Simulation summary

Formula	Space group	System	expt.	Theory	Remark	Result
SrLi2SiTe4	I222	-	-	WC	-	calculated band gap 0.5 eV
Hf4AlC2	Cmcm	-	-	DFT (r2SCAN)	-	shear modulus 115 GPa; Young's modulus 280 GPa
rhombohedral KRuF<sub>6</sub> (potassium hexafluororuthenate(V))	R-3m	-	-	DFT (r2SCAN)	-	bulk over shear modulus 2.20; longitudinal sound speed 3.15 km/s; transverse sound speed 1.68 km/s; mean sound speed 1.87 km/s; Debye temperature 226 K; minimum lattice thermal conductivity 0.60 W/(m K)
cubic PbFeCo<sub>2</sub>	Fm-3m	-	-	DFT (r2SCAN)	-	shear modulus 60 GPa; Young's modulus 161 GPa
3R graphite (carbon)	-	non-spin-polarized	C (R-3m): volume = 8.74 Å³/atom (diffraction)	r2SCAN+rVV10	-	volume 9 Å³/atom
hexagonal GST225	-	-	density = 6.441 g/cm³ (trigonal, X-ray density), bulk modulus = 44 GPa (trigonal, Birch-Murnaghan fit)	r2SCAN+rVV10	-	shear modulus 26.3 GPa; Young's modulus 63.7 GPa; Poisson ratio 0.21; density 6.34 g/cm³; hydrostatic bulk modulus 35.1 GPa; universal anisotropy index 1.3
tetragonal TiPaCr<sub>2</sub>O<sub>8</sub>	I-4m2	-	-	r2SCAN+U	-	mean Bader charge (Cr) 1.89 e; mean Bader charge (Pa) 3.04 e; mean Bader charge (Ti) 2.42 e; mean Bader charge (O) -1.15 e
copper tantalum telluride (Cu3TaTe4)	No. 215	substitutional Dy on the Cu site	-	hybrid DFT (HSE06)	4f levels left out	transition level above valence band (+2/+1) 0.42 eV; transition level below conduction band (+2/+1) 1.30 eV; transition level above valence band (+1/0) 1.17 eV; transition level below conduction band (+1/0) 0.55 eV; transition level above valence band (0/-1) 1.56 eV; transition level below conduction band (0/-1) 0.16 eV